Computed values

According to PET-OMat-S+D3(BJ) (machine-learned potential), a sheet of CdSnS2 (space group R3m) (2 layers) has an energy of cleavage of 0.33 J/m2.
At the HSE06 level, In2ONCl (space group R-3m) shows a calculated E_gap of 1.52 eV.
According to r²SCAN+rVV10, orthorhombic PbBeO2 (space group C2221, No. 20) has a magnetic moment of 0.00 Bohr magnetons per atom.
At the a learned potential, on a structure that the potential relaxed and DFT didn't level, hexagonal LiCuSi (space group P63/mmc, No. 194) shows a mean atomic volume of the structure optimised with a machine-learned potential and not with DFT of 12.94 A^3/atom, a MLFF formation energy E_form of the MLFF-optimised structure without DFT re-optimisation of -0.114 eV/atom and a MLP-predicted formation energy with respect to competing phases for a structure relaxed by the MLP only, without DFT of 82 meV/atom.
At the r2SCAN level, B2 NdHg shows a volumetric mass density of 10.33 g cm⁻³, an energy relative to competing phases of -39 meV/atom and a density of states at the Fermi level of 1.10 per eV per atom.
At the r2SCAN level, orthorhombic Y3Mn2N5 (space group Immm, No. 71) shows a magnetic moment of 0.00 Bohr magnetons per atom.
According to the RPA on formation and cohesion (on PBE's orbitals), rhombohedral lead carbonate (space group R3m, No. 160) has an energy of formation from the elements within the RPA of -1.43 eV/atom and a RPA cohesive energy of 4.86 eV/atom. In experiments on PbCO3 (Pnma), the cohesive energy is 2358.3 kJ/mol (298 K). In experiments on PbCO3 (orthorhombic, Pnma), the formation enthalpy is -699.1 kJ/mol (298 K).
According to r²SCAN+rVV10, Fr2Rb2OBr2 (space group I4/mmm) has a magnetic moment of 0.00 Bohr magnetons per atom.
At the PW91 level, cubic CuIr3 (space group Pm-3m, No. 221) shows an average DOS within approximately ±0.4 eV of the Fermi level of 1.401 states/eV per atom, a highest zone-center phonon frequency of the computed cell of 194.2 cm-1 and an enthalpy of mixing ΔH_mix with respect to pure Fm-3m iridium and Fm-3m copper of 216.7 meV/atom.
At the MACE-MPA-0 (machine-learned potential) level, tetragonal ordered Ta0.5Nb0.5Ru (space group P4/mmm, No. 123) shows a volume per atom of 16.2 A^3/atom.
According to r2SCAN, cubic ScPtZnAl (space group F-43m, No. 216) has a magnetic moment of 0.00 Bohr magnetons per atom.
According to PBE, cubic CsCr2Cl6 (space group Fd-3m, No. 227) has a magnetic energy difference ΔE = E_other − EFM (lowest-energy other order) of 22 meV per magnetic atom.
According to HSE06, SnCl2 (space group P63/m) has a calculated smallest direct band-gap energy Eg,dir of 3.65 eV. In experiments on SnCl2 (Pnma), the band gap is 3.9 eV.
According to r²SCAN+rVV10, orthorhombic HfTaPb5Te (space group Pmmn, No. 59) has a magnetic moment of 0.00 Bohr magnetons per atom.
According to r²SCAN+rVV10, tetragonal AgCd2AlSe4 (space group I-42m, No. 121) has a magnetic moment of 0.00 Bohr magnetons per atom.
According to r2SCAN, rhombohedral MgSn(BO3)2 (space group R-3, No. 148) has a volumetric mass density of 4.52 g cm⁻³, an energy relative to competing phases of -30 meV/atom and a cohesive energy per atom of 5.96 eV/atom.
According to r2SCAN, γ-tungsten(VI) oxide has an ion-clamped dielectric constant of 5.33, a minimum optical vibrational frequency of 35 cm-1, a highest Γ-point phonon frequency including LO–TO splitting of 1075 cm-1, a maximum refractive index n over all polarization directions of 2.48 and a maximum principal value of the tungsten Born effective charge tensor of 10.29 e. As measured, WO3 (P21/c) has an electronic permittivity of 5 (300 K).
According to r2SCAN, Li2Pt3Al6 (space group P-3m1) has a spectral width of the transparent region above the lowest plasmon frequency of 0.00 eV, an energy width of the hyperbolic regime of 0.00 eV, a C* value in CIELAB colour space of 73, a lightness index L* of 89, an a* value of -7 and a CIELAB yellow-blue coordinate b* of 73.
At the r2SCAN level, damiaoite (PtIn2) shows an average DOS within approximately ±0.2 eV of the Fermi level of 0.363 states/eV per atom, a Fermi-surface average of vF of 11.87 10⁵ m/s, a direction-averaged ωp of 7.988 eV and a ρ × λ (directional average) of 9.471 10⁻¹⁶ Ω m².
According to PBEsol, Sr4H4Br3Cl (space group I4mm) has a conduction-band effective mass of 0.51 m₀.
According to HSE06, tetragonal BeIn2O4 (space group I4/mmm, No. 139) has an E_form of -1.50 eV/atom.
At the r²SCAN+rVV10 level, trigonal Tl2(C3H6)(B12H12) (space group P3, No. 143) shows a maximum phonon frequency ω_max at the Gamma point (no NAC) of 3208 cm-1, a position of the strongest Raman peak between 700 and 1400 cm⁻¹ of 756 cm-1, a dS/dΩ of the strongest Raman line within 700–1400 cm⁻¹ of 162.4 10⁻⁹ per cm and steradian, a total Raman scattering efficiency in the 700–1400 cm⁻¹ range (excluding LO modes) of 275.9 10⁻⁹ per cm and steradian and a fraction of the full spectrum's integrated Raman intensity due to the strongest line from 700 to 1400 cm⁻¹ of 19 %.
According to r²SCAN+rVV10, tetragonal Mn2PtBe2 (space group I4/mmm, No. 139) has a volume per atom of 11.8 A^3/atom.
According to r2SCAN, B2 MgAg (space group Pm-3m, No. 221) has an E_form of -0.21 eV/atom. As measured, it has a formation enthalpy of -36.9 kJ/mol (at 273 K, by solution calorimetry).